formula, symmetry, functional, result, lab value
Sn, "P6/mmm, no. 191", DFT-r2SCAN, energy above hull 136 meV/atom; cohesive energy 3.12 eV/atom; states at Fermi level 0.47 per eV per atom; unenhanced Sommerfeld coefficient 1.11 mJ/(mol K²); density 7.17 g/cm³; formation energy with spin-orbit coupling 0.138 eV/atom, "Sn (I41/amd): Sommerfeld coefficient = 1.78 mJ/(mol K²) (from the heat capacity); Sn (grey tin, Fd-3m): formation enthalpy = -2.09 kJ/mol, or -0.0217 eV/atom (298 K, relative to white tin); Sn (tetragonal, I41/amd): cohesive energy = 3.14 eV per atom; Sn (β (white), I41/amd): density = 7.31 g/cm³ (293 K)"
Y2ScSi2, "Immm, no. 71", DFT-r2SCAN, energy above hull 47 meV/atom; cohesive energy 5.10 eV/atom; states at Fermi level 0.44 per eV per atom; unenhanced Sommerfeld coefficient 5.25 mJ/(mol K²); density 4.12 g/cm³, -
La2IrPt3Ga4, "P-4m2, no. 115", DFT-r2SCAN, energy above hull 0.0 meV/atom; cohesive energy 5.37 eV/atom; states at Fermi level 0.65 per eV per atom; unenhanced Sommerfeld coefficient 15.3 mJ/(mol K²); density 11.5 g/cm³; formation energy with spin-orbit coupling -1.016 eV/atom, -
Ba2NiIr, R3m, r2SCAN+rVV10, energy above hull 16 meV/atom; cohesive energy 4.40 eV/atom; states at Fermi level 0.36 per eV per atom; unenhanced Sommerfeld coefficient 3.40 mJ/(mol K²); density 6.60 g/cm³; formation energy with spin-orbit coupling -0.146 eV/atom, -